Task: estimate the LDA result for MgTiO(PO4)F (P212121) (compare: mixture).
Answer: V_LDA 10.29 A^3/atom and E_f (LDA) -3.095 eV atom⁻¹

Task: estimate the LDA result for Li₂MnO₂ (P3̄m1, #164) (compare: mixture).
Answer: V_LDA 8.54 A^3/atom, E_f (LDA) -1.716 eV atom⁻¹ and maximum local magnetic moment (LDA) 3.94 μ_B
In the lab, it shows a volume of 9.38 Å³/atom (diffraction).

Q: What does LDA give for ZnAu2RhO4 (P2/m) (compare: mixture)?
A: The V_LDA is 11.88 A^3/atom and the E_f (LDA) is -0.906 eV atom⁻¹.

Task: estimate the LDA result for SrUTi₂O₆ (Pmn2₁, #31) (compare: mixture).
Answer: V_LDA 11.36 A^3/atom, E_f (LDA) -3.320 eV atom⁻¹ and maximum local magnetic moment (LDA) 1.69 μ_B

Q: What does LDA give for YWO₄Br (P1̄, #2) (compare: mixture)?
A: The V_LDA is 16.62 A^3/atom and the E_f (LDA) is -2.753 eV atom⁻¹.

Task: estimate the LDA result for Ta₄MnB₅ (Cmcm, #63) (compare: mixture).
Answer: V_LDA 10.35 A^3/atom, E_f (LDA) -0.744 eV atom⁻¹ and maximum local magnetic moment (LDA) 1.69 μ_B

Q: What does LDA give for Ba₃Er₂O₆ (R3̄c, #167) (compare: mixture) (remark: 4f levels left out)?
A: The V_LDA is 16.53 A^3/atom and the E_f (LDA) is -3.375 eV atom⁻¹.

Q: What does LDA give for UB₆ (Pm3̄m, #221) (compare: mixture)?
A: The V_LDA is 9.15 A^3/atom, the E_f (LDA) is -0.224 eV atom⁻¹ and the maximum local magnetic moment (LDA) is 1.88 μ_B.

Task: estimate the LDA result for Mn2CuGa (P4/nmm) (compare: mixture).
Answer: V_LDA 11.41 A^3/atom, E_f (LDA) 0.022 eV atom⁻¹ and maximum local magnetic moment (LDA) 2.10 μ_B

Q: What does LDA give for CoTaTe₂ (P2₁/c, #14) (compare: structure)?
A: The V_LDA is 21.05 A^3/atom, the E_f (LDA) is -0.365 eV atom⁻¹ and the maximum local magnetic moment (LDA) is 0.00 μ_B.
As measured, it has a volume of 22.21 Å³/atom (298 K, diffraction).

Task: estimate the LDA result for Tm₂In (P6₃/mmc, #194) (compare: mixture) (remark: 4f levels left out).
Answer: V_LDA 24.70 A^3/atom and E_f (LDA) -0.403 eV atom⁻¹
Experimentally, it has a volume of 26.58 Å³/atom (diffraction).

Q: What does LDA give for Li₂CdCl₄ (P2₁/m, #11) (compare: mixture)?
A: The V_LDA is 20.43 A^3/atom and the E_f (LDA) is -1.657 eV atom⁻¹.

Q: What does LDA give for AuTeBr₈ (P1̄, #2) (compare: elements)?
A: The V_LDA is 29.74 A^3/atom and the E_f (LDA) is -0.201 eV atom⁻¹.
When AuTeBr8 (P-1) is measured, the volume is 33.77 Å³/atom (diffraction).

Q: What does LDA give for CsCl-type AgBr (Pm-3m) (compare: structure)?
A: The V_LDA is 20.31 A^3/atom and the E_f (LDA) is -0.043 eV atom⁻¹.
When AgBr (Fm-3m) is measured, the volume is 24.04 Å³/atom (diffraction) and the formation enthalpy is -99.5 kJ/mol, or -0.516 eV/atom (298 K).

Task: estimate the LDA result for CsLa₂I₅ (I4/mcm, #140) (compare: mixture).
Answer: V_LDA 36.15 A^3/atom and E_f (LDA) -1.459 eV atom⁻¹